crystal, symmetry, theory, result, lab value
AgScSe2 (silver scandium selenide), "P212121, #19", r2SCANh, calculated smallest direct gap 1.70 eV; calculated fundamental gap including spin–orbit effects 1.69 eV; calculated density 5.78 g/cc; decomposition energy ΔEd (compound minus competing phases) 18 meV atom⁻¹, "density 5.33 g/cm³ (orthorhombic, AgErSe2 type, X-ray density)"
Ca2FeN2, C2/m, DFT-HSE06, calculated smallest direct gap 1.65 eV, -
Mg3MnTe4 (magnesium manganese telluride), "Pmm2, #25", DFT-HSE06, calculated smallest direct gap 3.25 eV, -
CaZrB2O6, "R-3, #148", DFT-r2SCAN, calculated smallest direct gap 5.05 eV, -
RbLiTiCl6 (rubidium lithium titanium chloride), "P312, #149", r2SCAN+rVV10, calculated smallest direct gap 2.64 eV, -
GdTa6Cl18 (gadolinium tantalum chloride), "R-3, #148", DFT-HSE06, calculated smallest direct gap 1.84 eV; calculated fundamental gap including spin–orbit effects 0.63 eV, -
Ta2O5 (tantalum oxide), "Pbam, #55", DFT-HSE06, calculated smallest direct gap 4.59 eV; calculated fundamental gap including spin–orbit effects 4.56 eV; calculated SOC-corrected minimum direct gap 4.56 eV, "Ta2O5 (Amm2): band gap 4.0 eV (powder, diffuse reflectance); Ta2O5 (phase not stated): band gap 3.9 eV"
CoS2H, "P21/m, #11", DFT-HSE06, calculated smallest direct gap 2.11 eV; calculated fundamental gap including spin–orbit effects 1.93 eV, -
Ra2PtPuO6 (radium platinum plutonium oxide), "Fm-3m, #225", DFT-HSE06, calculated smallest direct gap 2.78 eV, -
Na2CrVN4 (sodium chromium vanadium nitride), "I-4, #82", DFT-HSE06, calculated smallest direct gap 0.55 eV, -
YRbGeS4, "P21/m, #11", DFT-HSE06, calculated smallest direct gap 3.26 eV; calculated fundamental gap including spin–orbit effects 3.14 eV, -
SiTe, "R3m, #160", DFT-HSE06, calculated smallest direct gap 0.54 eV, -